r2SCAN gives Mo2MnCo2Ga (R-3m) an average volume per atom of 13 Å3/atom.
r2SCAN predicts that cubic Ca2La2Sn3 (I213) has a magnetic moment of 0.0 Bohr magnetons per atom.
r2SCAN predicts that Zr4CoGe (I422) has an average volume per atom of 19 Å3/atom.
r2SCAN linear response, Monte Carlo gives monoclinic PbNiPdF6 (P21) (transition: Néel) an AFM transition temperature T_N from linear-response J_ij of 372 K.
PBEsol with the coupling to phonons gives tetragonal Mo2ReTc (P42/mmc) a Sommerfeld constant γ of 22.45 mJ/(mol K²).
EAM (force field) predicts that ruthenium (1.5 GPa) has an average volume per atom of 14 Å3/atom. As measured, Ru (P63/mmc) at ambient pressure has a volume of 13.55 Å³/atom (diffraction).
r2SCAN predicts that La3NpO8 (Cmc21) has a formation energy from the elements of -3.4 eV/atom.
r2SCAN predicts that monoclinic CaNbO3(OH) (P21) has a max. k_t² of 31.5 %, a maximum longitudinal piezoelectric strain coefficient of 56.3 pC/N, a maximum longitudinal piezoelectric stress coefficient of 3.77 C/m2, a highest e31,f of a substrate-clamped film of 5.18 C/m2, a largest g_33 over all crystal orientations of 117.3 mV m/N and a max. harvester FoM e31,f²/ε of 66.9 GPa.
GFN1-xTB (tight binding) predicts that γ-copper(I) iodide has a calculated electronic band gap of 2.7 eV. In the lab, it shows a band gap of 3.0 eV.
r2SCAN+rVV10 gives KHS (R3m) a formation energy from the elements of -0.9 eV/atom. Experimentally, KHS (R-3m) has a formation enthalpy of -63.2 kcal/mol (298 K).
r2SCAN predicts that orthorhombic MgCoRhO4 (Imma) has a density of 5.77 g/cm^3, a signed distance to the hull of all other phases (positive above) of 8 meV/atom and a cohesion energy of 4.98 eV/atom.
r2SCAN predicts that L12 LuAl3 has a density of 5.91 g/cm^3, a signed distance to the hull of all other phases (positive above) of -42 meV/atom, a cohesion energy of 4.23 eV/atom and a DOS at the Fermi level of 0.28 per eV per atom.
PBE gives B2 TiOs (Pm-3m) a calculated electronic band gap of 0.0 eV. Experimentally, TiOs (Pm-3m) has a band gap of 0 eV (B2, a metal, no gap).
r2SCAN gives orthorhombic KCuFeSe2 (Cccm) an average volume per atom of 22 Å3/atom.
r2SCAN predicts that orthorhombic TiBeSi (Pnma) has a magnetic moment of 0.0 Bohr magnetons per atom.
PBE+D3(BJ) predicts that cubic ordered Na0.25Li0.75Br (Pm-3m) (remark: doubtful) has a m_h* (harmonic average over directions) of 0.887 m₀.
PET-MAD, harmonic (on a structure that the potential relaxed and DFT didn't) gives Bi2ICl (Cm) a lowest zone-center optical phonon frequency (MLIP, imaginary shown as negative) of 21 cm^-1, a highest zone-centre mode wavenumber from an ML force field neglecting LO/TO splitting of 198 cm^-1, a lowest phonon frequency at cell-doubling wavevectors from a machine-learning potential (negative if imaginary) of -24 cm^-1, a MLIP minimum phonon frequency ω_min (negative if imaginary, otherwise 0) of -24 cm^-1 and a highest phonon wavenumber calculated with a machine-learning force field of 198 cm^-1.
PBEsol predicts that diamond cubic Si (Fd-3m) (at 4 GPa) has a VRH Poisson's ratio of 0.262, a longitudinal sound velocity v_l (polycrystalline) of 8.944 km/s, a polycrystalline shear wave velocity of 5.080 km/s and an elastic Debye temperature θ_D of 627.2 K. Experimentally, Si (Fd-3m) at ambient pressure has a longitudinal speed of sound of 9101 m/s and a transverse speed of sound of 5.5 km/s. Experimentally, Si (diamond, Fd-3m) at ambient pressure has a Poisson's ratio of 0.22 (single crystal) and a Debye temperature of 640 K (300 K).
PET-MAD-S 1.6 (machine-learned potential) gives trigonal BaGaGeH (P3m1) a formation energy from the elements of -0.6 eV/atom.
HSE06 gives orthorhombic PaO2Br (Cmcm) a calculated lowest direct bandgap of 3.95 eV.
WC gives Pb replacing Ti in delta-titanium hydride (Fm-3m) (site fraction 1/8) an average DOS within approximately ±0.4 eV of the Fermi level of 0.476 states/eV per atom.
r2SCAN+rVV10 predicts that triclinic Fe4Br2Cl13 (P1) has a density of 2.98 g/cm^3, a signed distance to the hull of all other phases (positive above) of 32 meV/atom, a cohesion energy of 3.04 eV/atom and a DOS at the Fermi level of 0.04 per eV per atom.
r2SCAN predicts that tetragonal Sc2RuIn (P4/mmm) has a formation energy from the elements of -0.7 eV/atom.
r2SCAN gives Th3P4-type hafnium(IV) nitride a density of 13.02 g/cm^3, a signed distance to the hull of all other phases (positive above) of 87 meV/atom and a cohesion energy of 7.25 eV/atom. Measurements on it find a density of 13.06 g/cm³ (cubic (c-Hf3N4)).